Calculated properties

MEAM (force field) gives intermetallic FePd7 (#225) (remark: without LO-TO splitting) a highest Γ-point phonon frequency of 204 1/cm.
r2SCAN+U+rVV10 gives CuMnBr4 (P2) a magnetic moment of 0.67 Bohr magnetons per atom.
r2SCAN gives the strontium promethium aluminum oxide SrPmAl3O7 (#35) a splitting of the top two valence bands of 0.05 eV.
r2SCAN+rVV10 gives RbNa4I5 (C2/m) a mean atomic volume of 35.8 A^3/atom.
r2SCAN predicts that the rhenium phosphide Re3P4 (#12) has a Re 5d partial density of states at the Fermi level per eV per Re atom of 0.61 and a P 3p partial density of states at the Fermi level per eV per P atom of 0.13.
r2SCAN gives Lu5Pd2In4 (Pbam) a calculated band gap of 0.00 eV.
r2SCAN predicts that the calcium aluminum phosphide CaAl2P2 (#194) (for T = 600 K) has a lattice thermal conductivity of 7.5 W/m-K, a phonon thermal conductivity of the isotopically pure crystal of 7.6 W/m-K, a lattice thermal conductivity at a crystallite size of 100 nm of 5.8 W/m-K, a thermal diffusivity α (lattice only) of 4.0 mm²/s, a heat capacity at constant volume (C_v) of 1.87 MJ/(m³ K) and a heat-capacity-weighted mean anharmonic linewidth relative to frequency (%) of 1.6.
r2SCAN predicts that intermetallic CaIn6Bi (#65) has a Ca 3d partial density of states at the Fermi level per eV per Ca atom of 0.38, an In 5s partial density of states at the Fermi level per eV per In atom of 0.12, an In 5p partial density of states at the Fermi level per eV per In atom of 0.38, a Bi 6s partial density of states at the Fermi level per eV per Bi atom of 0.063 and a Bi 6p partial density of states at the Fermi level per eV per Bi atom of 0.40.
r2SCAN+D3(BJ)-ATM gives Sb(Se) (site 4 of 6) in ZrSn4S4Se6 (#156) (on 1 of 18 sublattice sites) a substitutional energy of 1.88 eV.
r2SCAN predicts that intermetallic Sr2TiPt4Ga3 (#115) has an average Bader volume of Sr of 17.6 Å3, an average Bader volume of Ti of 11.6 Å3, an average Bader volume of Pt of 25.9 Å3 and an average Bader volume of Ga of 15.4 Å3.
r2SCAN with HSE06 band edges predicts that Va(Sn) in chalcopyrite ZnSnP2 (#122) (at the allowed chemical potentials that minimize its formation energy) (remark: further charges may be stable) has a defect formation energy of the -4 charge state for E_F at the valence band edge of 8.76 eV.
r2SCAN gives intermetallic La11Fe4Ga9 (#65) a ΔH_f of -0.35 eV/atom.
HSE06 with spin–orbit coupling predicts that the In0.125Al0.3125Ga0.5625As/ZnSeTe (Te fraction 0.125) heterojunction on a (110) In0.125Ga0.875As substrate (remark: this method failed a lab check: barrier for electrons) has an electron barrier from In0.125Al0.3125Ga0.5625As into ZnSe0.875Te0.125 of -0.0822 eV.
r2SCAN gives the (11-23) surface of Sm2Rh3Ge (R-3m) an electron work function of 3.61 eV.
r2SCAN gives In2Si2O7 (#12) a softest optical mode frequency at q = 0 (negative if unstable) of 109.8 1/cm.
HSE06 predicts that Fe on Ga's site next to Zn on Ga's site in wurtzite GaN (P63mc) has a total magnetic moment in charge state 0 of 4 μ_B and a total magnetic moment in charge state -1 of 5 μ_B.
HSE06 predicts that BaMgSe2 (Cmcm) has a calculated band gap of 2.77 eV.
r2SCAN predicts that the cobalt rhodium arsenide CoRh3As4 (#6) has an average Bader volume of Co of 10.9 Å3, an average Bader volume of Rh of 15.4 Å3 and an average Bader volume of As of 16.0 Å3.
r2SCAN predicts that intermetallic Ca2Sn (#129) has a mean atomic volume of 33.3 A^3/atom.
r2SCAN+rVV10 shifted to the HSE06 gap gives RaSiAs2 (#122) a calculated absorption onset relative to the band gap of 0.78 eV, a lowest photon energy with direct absorption coefficient α_dir ≥ 10 μm⁻¹ of 2.62 eV, a 589 nm absorption coefficient due to k-conserving transitions of 1.5 per μm and a theoretical maximum power conversion efficiency of a 0.5 μm thick solar cell from direct absorption of 14.8 %.
r2SCAN gives the potassium copper sulfide K3Cu8S6 (#12) a Cu 3d partial density of states at the Fermi level per eV per Cu atom of 0.33 and a S 3p partial density of states at the Fermi level per eV per S atom of 0.49.
PBE gives body-centered cubic W a mean atomic volume of 16.1 A^3/atom. In the lab, W (Im-3m) shows a volume of 15.85 Å³/atom (diffraction).
r2SCAN+rVV10 gives BiSb7 (Pm) a Bi 6s partial density of states at the Fermi level per eV per Bi atom of 0.012, a Bi 6p partial density of states at the Fermi level per eV per Bi atom of 0.067, a Sb 5s partial density of states at the Fermi level per eV per Sb atom of 0.011 and a Sb 5p partial density of states at the Fermi level per eV per Sb atom of 0.047.
r2SCAN gives Cs2(NO2)(NO3) (#46) a splitting of the top two valence bands of 0.00 eV.